At the r²SCAN+rVV10 level, CdO6Te2Tl2 in C2/m, No. 12 shows an enthalpy of formation of -1.1 eV per atom.
At the r²SCAN+rVV10 level, MgCdTe2 in I-42d shows a volume per atom of 34 Å³/atom.
According to r²SCAN shifted to the HSE06 gap, BaCuLaS3 in Pnma, No. 62 has a calculated E_onset − Eg of 0.38 eV, a direct-transition absorption onset at α = 10 × 10⁴ cm⁻¹ of 3.12 eV, an optical absorption coefficient for vertical transitions at a wavelength of 589 nm of 0.00 per μm and an ideal solar cell efficiency for a 0.5 μm thick absorber with direct absorption only of 10.2 %.
At the r²SCAN level, InMg2O6Os in R3, No. 146 shows a volume per atom of 11 Å³/atom.
In the lab, NiO3Ti (R-3) shows a highest zone-centre phonon of 705 cm⁻¹ (powder, Raman spectroscopy). According to r²SCAN+U, ilmenite NiO3Ti in R-3, No. 148 (remark: without LO-TO splitting) has a highest phonon wavenumber at q = 0 (without LO–TO splitting) of 706 cm-1.
At the r²SCAN level, AgHoSn in P6_3mc, No. 186 shows an interband contribution to ε2 at 3 eV of 13 and an interband contribution to ε2 at 5 eV of 8.1.
At the r²SCAN level, CuRhSb2Sr in P4/nmm, No. 129 shows an orbital-resolved DOS at EF for Sr 4d (eV⁻¹ per Sr atom) of 0.22, an orbital-resolved DOS at EF for Rh 4d (eV⁻¹ per Rh atom) of 0.63, an orbital-resolved DOS at EF for Cu 3d (eV⁻¹ per Cu atom) of 0.11, an orbital-resolved DOS at EF for Sb 5s (eV⁻¹ per Sb atom) of 0.073 and an orbital-resolved DOS at EF for Sb 5p (eV⁻¹ per Sb atom) of 0.41.
According to r²SCAN, Cu5GaY6 in Cmmm, No. 65 has a plasma frequency of 3.46 eV, a square root of the mean-square Fermi velocity of 4.32 ×10⁵ m/s, a figure of merit ρ0λ of 18.6 ×10⁻¹⁶ Ω m², a minimum unscreened plasma frequency of 3.28 eV, a plasma frequency along the direction where it is highest of 3.64 eV and a resistivity–mean free path product along the best axis of 17.0 ×10⁻¹⁶ Ω m².
According to r²SCAN, Y4Ge3 in I-43d has a spectral reflectance R(λ) at 450 nm of 39 %, a spectral reflectance R(λ) at 550 nm of 47 %, a spectral reflectance R(λ) at 633 nm of 47 % and a spectral reflectance R(λ) at 650 nm of 47 %.
According to LDA (VWN), Cu4MgTa in F-43m, No. 216 has a calculated VBM–CBM gap of 0.0 eV.
At the r²SCAN level, Ba2SrCu3F14 in C2/c shows an electric field gradient Vzz at Ba of -4.94 ×10²¹ V/m², an EFG asymmetry parameter η at the Ba site of 0.55, an unsigned quadrupole coupling constant (QCC) of Ba of 28.2 MHz, a frequency of the uppermost Ba NQR line of 14.8 MHz, an electric field gradient Vzz at Sr of -3.58 ×10²¹ V/m² and an EFG asymmetry parameter η at the Sr site of 0.63.
According to HSE06 + SOC, the junction between AlAsP (P content 25%) and GaAsP (P content 25%), (110) orientation, at the in-plane lattice constant of GaAs has a ΔEc (GaAs0.75P0.25 relative to AlAs0.75P0.25) of 0.073 eV, a ΔEv (AlAs0.75P0.25 relative to GaAs0.75P0.25) of -0.587 eV, a calculated Eg(AlAs0.75P0.25) of 1.982 eV and a calculated Eg(GaAs0.75P0.25) of 1.468 eV.
According to r²SCAN+U, CoO8Sr4Ta in Cmmm, No. 65 has a me* of 0.72 mₑ.
At the r²SCAN level, V3RuRh2 in Cmmm shows an avg. Bader vol. (V) of 9.7 Å3, an avg. Bader vol. (Ru) of 17.3 Å3 and an avg. Bader vol. (Rh) of 17.4 Å3.
At the rVV10 level, a 2D sheet of GaI4Y in C2/m, No. 12 (1 layer) shows an energy of cleavage of 0.2 J/m2.
At the r²SCAN+U+rVV10 level, BaBr8MnSn2 in P-1, No. 2 shows an in-plane electron mass of 1.1 mₑ, an electron effective mass for density of states calculations of 1.5 mₑ, a 300 K effective density of conduction-band states NC of 4.4e+19 per cm³, an energy offset of the next same-spin conduction band of 0.13 eV, a hole effective mass of 2.9 mₑ and an effective mass of holes within the layers of 3.7 mₑ.
At the r²SCAN+rVV10 level, BiSe2 in C2/m shows an E_exf of 24.4 meV Å⁻² and an exfoliation energy without dispersion correction of 9.8 meV Å⁻².
According to HSE, Ca-site La (La_Ca) in double perovskite Ca3O6W (site 4e at 0.23 0.06 0.74) (remark: further charges may be stable) has a ZPL energy for hole capture by the 0 charge state of 4.24 eV, a lattice relaxation energy for hole capture by the 0 charge state of 0.94 eV, an average vibrational quantum for hole capture by a center of charge 0 of 84 meV, a HR factor S, lower limit (h⁺ capture, charge state 0) of 11.3, a classical NMP hole-capture barrier (initial charge state 0) of 2.89 eV and an Eem (radiative h⁺ capture, initial charge 0) of 3.30 eV.
At the a learned potential level, melt-quenched amorphous Al2O3-SiO2-La2O3 (molar ratio 60:33.3:6.7) shows a density of 3.151 g/cm^3, a total atomic number density of 79.856 atoms/nm³ and a coordination number averaged over all cations of 4.546.
At the r²SCAN with the gap of HSE06, with independent particles level, half-Heusler NiSbSc in F-43m, No. 216 shows an extinction coefficient k of the film at 365 nm of 2.32 and a film RI at 365 nm of 3.41.
According to r²SCAN+rVV10, C12H32Br2NiO4S6 in P-1, No. 2 has an electric field gradient Vzz at Ni of -1.78 ×10²¹ V/m², an EFG asymmetry parameter η at the Ni site of 0.79, an unsigned quadrupole coupling constant (QCC) of Ni of 6.97 MHz, a frequency of the uppermost Ni NQR line of 3.83 MHz, an electric field gradient Vzz at Br of -4.62 ×10²¹ V/m² and an EFG asymmetry parameter η at the Br site of 0.65.
At the r²SCAN with HSE06 band edges level, antisite Al on the Cu sublattice (Al_Cu) in Al3CuP2Se2 in P-4m2, No. 115 (remark: further charges may be stable) shows a (2+/0) CTL above the VBM of 1.61 eV and a (2+/0) CTL below the CBM of 0.30 eV.
According to HSE, Cd3MgSe4 in R3m has a volume per atom of 28 Å³/atom.
At the r²SCAN level, Al2Ga2N3P in P3m1, No. 156 (+1.6% biaxial strain in the (0001) plane, other dimensions held) shows an average nearest-neighbor distance of 1.974 Å, a minimum first-shell coordination distance d_min of Ga of 1.979 Å and a d_max from Ga to its first coordination shell of 2.212 Å.
At the HSE level, AlTa5 in C2/m, No. 12 (at 6 GPa) shows a volume per atom of 17 Å³/atom.
At the r²SCAN level, Ba4MnO12Pu3 in Fmm2, No. 42 shows a size of the spin moment per manganese atom with spin-orbit interaction included of 3.33 μ_B.
According to r²SCAN, Fe5Ni2Pt in I4/mmm has a product of resistivity and electron mean free path along the least favourable axis of 12.9 ×10⁻¹⁶ Ω m² and a transport spin polarization Pt of 54 %.
At the r²SCAN + SOC level, n-type conduction in Hg2(H4TeO6)(H6TeO6)·2H2O in P-1, No. 2 shows a thermopower S with 1e+18 carriers/cm³ at 300 K of -594 uV/K, a thermopower S with 1e+19 carriers/cm³ at 300 K of -397 uV/K, a thermopower S with 1e+20 carriers/cm³ at 300 K of -207 uV/K and a thermopower S with 1e+21 carriers/cm³ at 300 K of -50 uV/K.
According to r²SCAN, chalcopyrite As2MgSi has an ε_inf of 8.71, a lattice contribution to the permittivity ε_latt of 2.13, an index of refraction of 2.95, a double refraction of 0.073, a reflectance in the transparent region below the gap of 0.244 and an αe of 16.1 Å³ per formula unit.
At the r²SCAN+rVV10 level, TiN(100)/monolayer BiOI shows an unrelaxed W_sep of 0.533 J/m2, a sheet-to-surface distance of 3.215 Å, a contact work function of 2.836 eV and an E_vac(with sheet) − E_vac(without sheet) of 1.135 eV.
According to r²SCAN, Ba6In2O in P21/c has a plasma frequency of 1.78 eV, a square root of the mean-square Fermi velocity of 2.43 ×10⁵ m/s, a figure of merit ρ0λ of 41.1 ×10⁻¹⁶ Ω m², a minimum unscreened plasma frequency of 1.71 eV, a plasma frequency along the direction where it is highest of 1.82 eV and a resistivity–mean free path product along the best axis of 38.8 ×10⁻¹⁶ Ω m².
According to r²SCAN, Bi2F11Hf in Ibam, No. 72 has a density of 6.13 g/cm^3.